Volume: theory against experiment

(NH4)4(CO3)(HCO3)2·H2O (Fmm2). Calculations give 7.74 Å³/atom with r2SCAN+rVV10, 7.922 Å³/atom with SevenNet-l3i5+D3(BJ) (machine-learned potential), 7.961 Å³/atom with HSE06+D3(BJ), 7.793 Å³/atom with r2SCAN+D3(BJ) and 7.97 Å³/atom with PET-OMat-S+D3(BJ) (machine-learned potential). Experiment gives 8.10 Å³/atom (diffraction).

UNBr (P4/nmm). Calculations give 21.26 Å³/atom with rVV10, 23.28 Å³/atom with vdW-DF2, 20.44 Å³/atom with DFT-PBEsol, 19.95 Å³/atom with r2SCAN+rVV10 and 21.94 Å³/atom with DFT-r2SCAN. Experiment gives 20.61 Å³/atom (diffraction).

Fe3(PO4)2 (P21/c). Calculations give 13.36 Å³/atom with r2SCAN+U. Measurements give 11.57 Å³/atom (diffraction).

U3ScSb5 (P63/mcm). Calculations give 25.95 Å³/atom with r2SCAN+rVV10. In the lab it is 25.30 Å³/atom (293 K, diffraction).

SrH4P2O6 (P-1). Calculations give 11.25 Å³/atom with HSE06+D3 and 11.26 Å³/atom with r2SCAN+rVV10. Measurements give 11.73 Å³/atom (diffraction).

ilmenite-type NaMnCl3. Calculations give 23.2 Å³/atom with DFT-r2SCAN, 23.99 Å³/atom with DFT-PBE, 23.77 Å³/atom with DFT-HSE06, 22.72 Å³/atom with DFT-PBEsol and 24.02 Å³/atom with MACE-MPA-0 (machine-learned potential). In the lab it is 23.36 Å³/atom (diffraction).

ScNi5 (P6/mmm). Calculations give 12.77 Å³/atom with PET-OMat-S (machine-learned potential), 12.9 Å³/atom with DFT-PBE, 13.29 Å³/atom with RPBE, 12.49 Å³/atom with DFT-r2SCAN and 12.32 Å³/atom with DFT-PBEsol. In the lab it is 12.34 Å³/atom (diffraction).

HoCuS2 (Pnma). Calculations give 20.36 Å³/atom with DFT-r2SCAN and 20.09 Å³/atom with r2SCAN+rVV10. In the lab it is 20.76 Å³/atom (diffraction).